formula, symmetry, system, functional, remark, net magnetic moment μ [Bohr magnetons per atom], experiment
CePuAs2, P4/mmm, -, r2SCAN+rVV10, -, 0.00, -
UNp3N4, #139, -, r2SCAN meta-GGA, -, 0.00, -
CdInPuCl6, #163, -, r2SCAN+U, -, 0.56, -
Li3Sn3Ge2, #193, -, r2SCAN meta-GGA, -, 0.00, -
Li2Ni2Si, #166, -, r2SCAN meta-GGA, -, 0.00, -
RbFeF4 (rubidium tetrafluoroferrate(III)), #127, -, r2SCAN+U, -, 0.00, -
VRuGe, #164, -, r2SCAN meta-GGA, -, 0.18, -
LiCaAlSb2, #156, -, HSE06 hybrid DFT, -, 0.00, -
La3Zn4Al4, #71, -, r2SCAN meta-GGA, -, 0.06, -
Ni5Ge3, #15, -, revTPSS, -, 0.00, -
K3NaNp2O6, #15, -, r2SCAN meta-GGA, -, 0.00, -
Ga2CrN3, #12, -, r2SCAN meta-GGA, -, 0.00, -
NaLi(N3)2, Pnma, -, r2SCAN+rVV10, -, 0.00, -
Fe3Ni2, #123, +1.6% [100] uniaxial strain, DFT (PBEsol), -, 1.72, "unstrained Fe0.6Ni0.4 (alloy, Fm-3m): saturation moment per atom 1.8 μB (experimental value quoted from Swartzendruber et al.)"
Sc7Al3, Cmmm, -, r2SCAN meta-GGA, the magnetic order is undecided, 0.00, -
HfZrMn4, #216, -0.5% [110] uniaxial strain, HSE06 hybrid DFT, -, 1.81, -